First-principles data

Calculations on La6Al2GeS14 (space group P3) (temperature: 300 K) with r2SCAN meta-GGA yield a median free path of the heat carriers of 54 nm, a median phonon group velocity (heat-carrying modes) of 2.5 km/s and a κ-weighted median phonon relaxation time of 16 ps. Calculations on SrRhZn2 (space group R-3m) with r2SCAN meta-GGA yield a Sr 4d partial density of states at the Fermi level per eV per Sr atom of 0.47, a Rh 4d partial density of states at the Fermi level per eV per Rh atom of 0.42 and a Zn 3d partial density of states at the Fermi level per eV per Zn atom of 0.011. With r2SCAN+U, we obtain for Fe2O(PO4) (space group C2/c) a V/N of 11.2 A^3/atom. In the lab, it shows a volume of 11.10 Å³/atom (diffraction). With r2SCAN meta-GGA, we obtain for SrLa4Al4TiO15 (space group Pmma) an electron effective mass along the b axis of 0.71 mₑ and an effective mass of electrons along the crystallographic a axis of 8.8 mₑ. With r2SCAN with HSE06 band edges, we obtain for F on O's site in Sc2Mo3O12 (space group Pbcn) (site 8d at 0.17 0.36 0.2, in the growth that favours it most) (remark: further charges may be stable) a formation energy for EF in the middle of the band gap of 0.30 eV. Calculations on monoclinic HfZrO4(001) on top of tetragonal WSi2(001) with r2SCAN+rVV10 (remark: this method missed its lab check) yield a high-frequency relative permittivity ε∞ of the film normal to the interface of 4.80. With r2SCAN meta-GGA, we obtain for NiCo3As3S5 (space group R3) a nearest-neighbour spacing d(S–S) of 2.18 Å, an As–S nearest-neighbor distance of 2.28 Å, a Co–S nearest-neighbor distance of 2.28 Å and a Ni–S nearest-neighbor distance of 2.32 Å. With r2SCAN meta-GGA, we obtain for Na4Cu(P3O9)2·4H2O (space group P-1) an electron effective mass for density of states calculations of 18 mₑ, a CB effective density of states at 300 K of 1.9e+21 cm^-3, an energy offset of the next same-spin conduction band of 3.02 eV, an energy of the opposite-spin conduction band minimum above the CBM of 3.01 eV, a mh* (DOS) of 13 mₑ and an effective density of states for holes at T = 300 K of 1.2e+21 cm^-3. With r2SCAN shifted to the HSE06 gap, we obtain for Cs2NaZrOF5 (space group I4mm) an ordinary refractive index at 589 nm of 1.56 and a real part of the refractive index for E ∥ c at 589 nm of 1.64. Calculations on a (011)-oriented surface of YScO3 (yttrium scandate) (space group Ibca) (top layer Y2Sc2O6, then O, from the bulk band edges) with r2SCAN meta-GGA yield a conduction band minimum below the vacuum level of 0.68 eV. Calculations on Cs2HfCl6 (space group Fm-3m) with DFT-LDA yield a V/N of 27.6 A^3/atom. Calculations on chalcopyrite CuAlTe2(110) on top of orthorhombic SrN6(011) with r2SCAN+rVV10 yield a work of interfacial separation of 0.595 J/m2, a shortest distance across the interface of 1.93 Å and a dipole potential step across the interface of 0.934 eV.